First-principles data

r2SCAN meta-GGA gives Sr₂CdO₃ (I4/mmm) (P = 8 GPa) a V/N of 14.8 Å³ per atom.
r²SCAN and HSE06 predicts that AuSiF₆ (P-1) has an ion-clamped dielectric constant of 2.37, an ionic permittivity of 3.18, an index of refraction (n) of 1.54, a birefringence magnitude of 0.151, a sub-gap reflectivity R of 0.045 and a high-frequency polarizability α∞ of 7.56 Å³ per formula unit.
r²SCAN+U predicts that rutile (titanium dioxide) has a shear elastic modulus of 121 GPa and a Young's modulus of 310 GPa. In the lab, it shows a shear modulus of 111.6 GPa (Hill average of measured elastic constants) and a Young's modulus of 283 GPa (rutile, ceramic).
MACE-MPA-0 (machine-learned potential) gives BaPd₂Al₅ (Immm) a K0 of 76 GPa.
r2SCAN meta-GGA predicts that BaSc₂S₄ (Cmcm) has a bulk modulus divided by modulus of rigidity of 1.81, a vl of 5.79 km s⁻¹, a shear sound velocity of 3.26 km s⁻¹, a mean sound speed of 3.63 km s⁻¹, a Debye temperature θD of 381 K and a minimum phonon thermal conductivity of 0.85 W/m-K.
r²SCAN+rVV10 with HSE06 band edges predicts that Al vacancy in Ag3InAl2Se6 (I-4) (site 2d at 0 0.5 0.75) has a (2-/3-) CTL above the VBM of 1.41 eV and a (2-/3-) CTL below the CBM of 0.40 eV.
r2SCAN meta-GGA predicts that a W atom occupying a Nb site in O₇₁.₄₃Nb₂₈.₅₇ glass (average over sites, Fermi level at the valence band maximum, μ_W and μ_Nb both from the bcc metals) (remark: the same calculation in HSE06 failed its lab check; a learned potential made the glass) has a defect formation energy E_f in the +1 charge state of -0.37 eV, a defect formation energy E_f in the 0 charge state of 2.68 eV and a defect formation energy E_f in the -1 charge state of 5.76 eV.
r2SCAN meta-GGA gives K3Hg4F12 (Im-3) a Fermi-level density of states g(EF) in the presence of SOC of 0.30 per eV per atom.